Calculated properties

revTPSS gives YCu (Pm-3m) a volume of 20.3 Å³/atom. r2SCAN+U predicts that 4H-BaMnO3 has a volume of 12.7 Å³/atom. When BaMnO3 (R-3m) is measured, the volume is 12.93 Å³/atom (diffraction). r2SCAN+rVV10 gives Sn3PoS8 (R-3m) a volume of 24.2 Å³/atom. SevenNet-0 (machine-learned potential) gives VCo2Si3 (R3m) (+1% uniaxial strain along [0001]) a volume of 13.3 Å³/atom.